DFT results

PBEsol+DMFT gives trigonal Nb$_2$Co [No. 164] (lattice parameters set to Nb$_2$Ru values) a Sommerfeld coefficient γ of 26.385 mJ/(mol K²). r²SCAN, quasi-harmonic to first order, at constant pressure, with the electrons' part, if any predicts that orthorhombic Co$_2$Si has a r2SCAN-calculated heat capacity Cp at 300 K of 67.8 J/(mol K). Measurements on it find a heat capacity of 70.67 J/(mol K) (298.15 K). r²SCAN predicts that MnP-type NiSi [Pnma] has a molar heat capacity at constant volume at 50 K of 4.8 J/(mol K), a molar heat capacity at constant volume at 100 K of 19.2 J/(mol K), a molar heat capacity at constant volume at 200 K of 36.8 J/(mol K), a molar heat capacity at constant volume at 298 K of 43.2 J/(mol K), a molar heat capacity at constant volume at 600 K of 48.0 J/(mol K) and a molar heat capacity at constant volume at 1000 K of 49.2 J/(mol K). Experimentally, it has a heat capacity of 10.9 cal/(mol K) (293 K). PBEsol+DMFT predicts that MnP-type PdSi [No. 62] (-2.4% axial strain in the [001] direction) has a Sommerfeld coefficient γ of 0.982 mJ/(mol K²). r²SCAN gives CaAl2S4 [I422] a third-law entropy at 298.15 K of 182.14 J/(mol K). r²SCAN gives monoclinic BaSr$_8$In$_2$ [No. 12] an E above hull of 54 meV/atom, a cohesion energy of 2.13 eV/atom, a DOS at the Fermi level of 0.71 per eV per atom, a bare electronic specific heat coefficient γ of 18.4 mJ/(mol K²) and a volumetric mass density of 3.32 g/cm^3. r²SCAN predicts that Fe11Ge5 [P4/mmm] has an E above hull of 113 meV/atom, a cohesion energy of 4.38 eV/atom, a DOS at the Fermi level of 0.39 per eV per atom, a bare electronic specific heat coefficient γ of 14.7 mJ/(mol K²) and a volumetric mass density of 8.06 g/cm^3. r²SCAN+rVV10 gives amorphous silver-germanium-arsenic-selenium (5 at.% Ag, 23 at.% Ge, 35 at.% As and 37 at.% Se) (remark: a learned potential made the glass) a vibrational entropy at 300 K of 4.81 k_B per atom and a ZPVE of 26.9 meV/atom. r²SCAN predicts that tetragonal Nb$_2$MnB$_2$ [No. 127] has an E above hull of 45 meV/atom, a cohesion energy of 6.33 eV/atom, a DOS at the Fermi level of 0.60 per eV per atom, a bare electronic specific heat coefficient γ of 7.05 mJ/(mol K²) and a volumetric mass density of 7.57 g/cm^3. r²SCAN predicts that monoclinic NiZr$_2$Se$_4$ [No. 12] has an E above hull of 99 meV/atom, a cohesion energy of 4.99 eV/atom, a DOS at the Fermi level of 0.27 per eV per atom, a bare electronic specific heat coefficient γ of 4.48 mJ/(mol K²) and a volumetric mass density of 6.31 g/cm^3. PBEsol+DMFT predicts that rhombohedral SrNiZnGa [No. 160] (lattice parameters set to SrAgZnGa values) has a Sommerfeld coefficient γ of 7.268 mJ/(mol K²). PBEsol+DMFT gives SrRu2GaAs [I4mm] a Sommerfeld coefficient γ of 4.225 mJ/(mol K²). r²SCAN predicts that Ti6Rh7Al16 [Fm-3m] has an E above hull of 19 meV/atom, a cohesion energy of 5.07 eV/atom, a DOS at the Fermi level of 0.54 per eV per atom, a bare electronic specific heat coefficient γ of 37.1 mJ/(mol K²) and a volumetric mass density of 5.47 g/cm^3. r²SCAN gives NiAs-type CoSb an E above hull of 68 meV/atom, a DOS at the Fermi level of 0.49 per eV per atom, a bare electronic specific heat coefficient γ of 2.30 mJ/(mol K²), a volumetric mass density of 8.97 g/cm^3 and a spin-orbit-corrected formation energy per atom of -0.023 eV/atom. Measurements on it find a density of 8.8 g/cm³ (hexagonal, 298 K) and a formation enthalpy of -39.19 kJ/mol (powder, 298 K, high-temperature direct synthesis calorimetry). r²SCAN predicts that MnNiRh2 [I-4m2] has an E above hull of 46 meV/atom, a cohesion energy of 4.86 eV/atom, a DOS at the Fermi level of 0.96 per eV per atom, a bare electronic specific heat coefficient γ of 9.08 mJ/(mol K²) and a volumetric mass density of 10.23 g/cm^3. PBEsol predicts that monoclinic BaAs [No. 12] has a lowest optical phonon frequency at Γ (imaginary shown as negative) of 66.26 1/cm, a direction-averaged CLTE at 300 K of 17.19 10⁻⁶/K, a Gruneisen gamma at 300 K of 1.488, a constant-pressure heat capacity (Cp) at 300 K of 50.06 J/(mol K) and a third-law entropy at 298.15 K of 90.92 J/(mol K).